KPrPdO3 (space group C2/m)
functional: r2SCAN + spin-orbit coupling
remark: The undoped crystal's own electrons and holes change the coefficient by 10 μV/K or more up to 10¹⁸ per cm³ at 600 K and up to 10²⁰ at 900 K, and the second set's often at heavier doping and lower temperature too. Those values, of which some even have their sign reversed, hang on the gap, and on giving electrons and holes the same relaxation time. r2SCAN usually makes a gap too narrow. In the DFT code and without spin-orbit coupling, HSE06 gives these bands a gap of 2.33 eV
intrinsic Seebeck coefficient along the direction of highest electrical conductivity at 600 K: -544 μV K⁻¹
intrinsic Seebeck coefficient along the direction of highest electrical conductivity at 900 K: -387 μV K⁻¹
thermopower S at 600 K (undoped, direction of second-highest electrical conductivity): -620 μV K⁻¹
thermopower S at 900 K (undoped, direction of second-highest electrical conductivity): -423 μV K⁻¹
undoped Seebeck coefficient along the third-best conducting direction at 600 K: 161 μV K⁻¹
undoped Seebeck coefficient along the third-best conducting direction at 900 K: 74 μV K⁻¹

Ti6Fe5Al (space group Immm), at 4 GPa
functional: r2SCAN
electronic DOS in a window of about ±0.4 eV centered on the Fermi energy: 0.709 states/eV per atom

Au3Cu7 (space group C2/m)
functional: PBEsol
lowest q = 0 optical phonon frequency ν_opt (minus sign if imaginary): 67.20 1/cm

Rb2CeSm2Se6 (space group C2/m, monoclinic)
functional: r2SCAN+rVV10
shortest Ce–Se bond length: 2.86 angstrom
shortest Sm–Se bond length: 2.92 angstrom
shortest Rb–Se bond length: 3.44 angstrom

Tl4UO2(CO3)3 (space group C2/c, monoclinic)
functional: HSE06
computed bandgap energy: 3.48 eV

Sc2AuSi (space group Amm2)
functional: r2SCAN
EFG tensor eigenvalue Vzz for Si: -0.86 ×10²¹ V/m²
Si quadrupolar asymmetry parameter ηQ: 0.60

Cs2CuMnI5Cl (space group Fmm2, orthorhombic), ↑↑↓ spin order
functional: HSE06
maximum site-projected spin moment: 4.200 Bohr magnetons
E − E(FM start): 4.266 meV per Mn atom

CrN2 (space group P-6m2, hexagonal), evaluated at temperature T = 300 K
functional: r2SCAN
κL along a in a single 100 nm grain: 71 W/m·K
lattice thermal conductivity along the b axis within a single 100 nm grain: 71 W/m·K
phonon thermal conductivity in the c direction inside one 100 nm grain: 84 W/m·K

Sn13C (space group I-4m2)
functional: PET-OMat-S (machine-learned potential)
V/N: 33.3 A^3/atom

Sr3Cu4Al2 (space group C2/m, monoclinic)
functional: r2SCAN
stiffness coefficient c44: 35.6 GPa
stiffness coefficient c55: 18.8 GPa
stiffness coefficient c66: 18.6 GPa
stiffness coefficient c15: -12.3 GPa
stiffness coefficient c25: 2.9 GPa
stiffness coefficient c35: -1.9 GPa

antipolar orthorhombic ZrO2, Zr_i defect, at the chemical potential limit most favorable to the defect
functional: r2SCAN with HSE06 band edges
remark: further charges may be stable
defect formation energy at the valence band maximum (q = +5): -9.98 eV
defect formation energy at the valence band maximum (q = +4): -9.40 eV
defect formation energy at the valence band maximum (q = +3): -5.95 eV
defect formation energy at the valence band maximum (q = +1): 1.56 eV
defect formation energy at the valence band maximum (q = 0): 5.49 eV

ZnSnO2 (space group C2/m)
functional: r2SCAN
inverse volume compressibility: 38.0 GPa

Sc2Hf2O7 (space group C2/m, monoclinic)
functional: r2SCAN
absolute value of eQV_zz/h at the hafnium nucleus: 1578 MHz
Hf NQR frequency ν_NQR (highest line): 337 MHz

RbK(OH)2 (space group I4/m, tetragonal)
functional: r2SCAN
ab-plane effective electron mass: 0.43 mₑ
electron effective mass along [001]: 0.45 mₑ

HfTa3N6 (space group P21/m, monoclinic)
functional: r2SCAN+DMFT at 600 K
magnetic-ion contribution to the states at the poorer edge of the DMFT gap (0 if there is no gap or a wide band sets it): 0.00 %

MgGaAlTe3Se (space group P1)
functional: r2SCAN+rVV10
EFG tensor eigenvalue Vzz for Se: -17.7 ×10²¹ V/m²
Se quadrupolar asymmetry parameter ηQ: 0.90

Ti5C4N (space group Immm), C and N on each other's sites, charge: 0
functional: r2SCAN
ΔE for site exchange of a nearby atom pair: -0.02 eV

CuAu3 (space group Pm-3m, cubic), (100) surface, outermost layer 2 Au, subsurface CuAu and, on the other side, outermost layer CuAu, subsurface 2 Au
functional: r2SCAN
γ_avg: 1.18 J/m²
average of the principal surface stresses (mean of both faces, tension positive): 2.2 N/m

film of hexagonal niobium nitride (10-10) on calcium peroxide (001)
functional: r2SCAN+rVV10
remark: this method failed a lab check: work of separation
interfacial work of separation: 0.50 J/m²

LaWN3 (space group Amm2, orthorhombic)
functional: r2SCAN
computed E_gap with SO coupling: 0.00 eV
experiment: LaWN3 (R3c): band gap = 1.2 eV (powder)

chalcopyrite MgSnP2, V_P defect, at the chemical potential limit most favorable to the defect
functional: r2SCAN with HSE06 band edges
defect formation energy at the valence band maximum (q = +3): 1.18 eV
defect formation energy at the valence band maximum (q = +2): 1.19 eV
defect formation energy at the valence band maximum (q = +1): 1.05 eV
defect formation energy at the valence band maximum (q = 0): 1.90 eV
defect formation energy at the valence band maximum (q = -1): 3.12 eV

baryte-type barium sulfate (001) covered by CuAu(101)
functional: r2SCAN+rVV10
remark: this method failed a lab check: a work of adhesion's change between two substrates
interfacial work of separation: 0.48 J/m²
work of adhesion (limited to the metal's work of cohesion): 0.48 J/m²
Young–Dupré contact angle: 131 degrees

MgIr5Zn6 (space group Immm, orthorhombic)
functional: r2SCAN
N(EF) with SOC: 0.32 per eV per atom
binding energy per atom relative to free atoms (SOC included): 3.78 eV per atom

NaRa4B3N6 (space group Im-3m)
functional: r2SCAN
B NQR frequency ν_NQR (highest line): 1.65 MHz
EFG tensor eigenvalue Vzz for N: -0.138 ×10²¹ V/m²
N quadrupolar asymmetry parameter ηQ: 0.00
absolute value of eQV_zz/h at the nitrogen nucleus: 0.068 MHz
N NQR frequency ν_NQR (highest line): 0.051 MHz